Calculated properties

MnScGaS₄ (Pnma, orthorhombic) by r2SCAN -> per-axis rms displacement of Mn atoms from equilibrium at 298 K 0.117 Å, per-axis rms displacement of Sc atoms from equilibrium at 298 K 0.092 Å, per-axis rms displacement of Ga atoms from equilibrium at 298 K 0.095 Å, per-axis rms displacement of S atoms from equilibrium at 298 K 0.094 Å
melt-quenched amorphous Ga₂O₃, point defect Agᵢ, mean across sites by HSE06 (remark: this method missed its lab check; a learned potential made the glass; only 3 of 6 sites gave a value) -> ε_vert(-1→0) − E_VBM 2.03 eV, vertical charge transition level below the CBM, charge -1 to 0 1.70 eV
monoclinic Ta₆S (101̄) covered by hexagonal Ho (0001) by r2SCAN+rVV10 -> work per unit area to separate the interface into two free surfaces 3.06 J m-2, closest atomic contact across the interface 2.57 Å, Φ(film) − Φ(substrate) -0.41 eV
Ba₂Sr₄Ni₂SO₇ (P1̄, triclinic) by PBEsol -> net magnetic moment μ 0.2 μB/atom
MgV₂O₄ (I4₁/a, tetragonal), (101) face, top layer a half-occupied layer of V, then Mg by r2SCAN+U -> occupied surface-state energy relative to the VBM 0.24 eV, surface LUMO depth below the bulk conduction band minimum 0.40 eV, half the trace of the surface stress tensor (tensile positive) -0.8 N/m
Ca2V2O7 (C2/m) by HSE06 -> calculated smallest valence-to-conduction band gap at the same k-point 4.884 eV [observed: Ca2V2O7 (P-1): band gap 2.67 eV (powder, UV-visible absorption edge)]
ScIr3 (I4/mmm) by HSE06 -> calculated band gap 0.0 eV
CuS₂Cl₆ (P1̄, triclinic) by r2SCAN+rVV10 -> conduction-band effective mass 6.50 m0
Cs₂SnGeI₆ (R3m, rhombohedral), uniaxially strained by -2% along [112̄0] by PET-MAD-S 1.6 (machine-learned potential) (remark: doubtful: the cells may differ in a second way, such as a distortion that only some of them made, so their differences needn't come from the stated change) -> average volume per atom 46 A^3/atom
MgNbH₄ (P4/mmm, tetragonal) by r2SCAN -> average volume per atom 8 A^3/atom
Ag₂SnTeS₂ (Cmc2₁, orthorhombic) by r2SCAN+rVV10 shifted to the HSE06 gap -> refractive index for 589 nm light polarised parallel to the a-axis 3.30, refractive index for 589 nm light polarised parallel to the b-axis 3.28, refractive index n_c at 589 nm 3.20
indium oxyhydroxide (P2₁3, cubic) by r2SCAN -> distance to the convex hull 35 meV atom⁻¹, cohesive energy per atom 4.14 eV atom⁻¹, ρ 6.44 g/cm³ [observed: InO(OH) (Pmn21): density 6.25 g/cm³ (X-ray density)]
CaNiIrSi₂ (I4̄m2, tetragonal) by r2SCAN -> volume dependence of the magnetic moment, ∂ln m/∂ln V 7.41, bulk modulus under hydrostatic loading 124 GPa
Cs₆Au₃I₂Br (C2/m, monoclinic) by r2SCAN+rVV10 -> distance to the convex hull 82 meV atom⁻¹, cohesive energy per atom 2.73 eV atom⁻¹, ρ 4.83 g/cm³, energy of formation including the spin-orbit interaction -0.985 eV atom⁻¹
Ba₂SeTe (P4/mmm, tetragonal) by r2SCAN0 -> calculated smallest valence-to-conduction band gap at the same k-point 3.385 eV, energy per atom referenced to the R3̄m structure 26.84 meV atom⁻¹
LiSr₂(CN₂)Br₃ (Fd3̄m, cubic), point defect Li_{Sr} by r2SCAN with HSE06 band edges (remark: further charges may be stable) -> photoluminescence linewidth at 300 K for recombination of a conduction-band electron with the defect in charge state 0 0.57 eV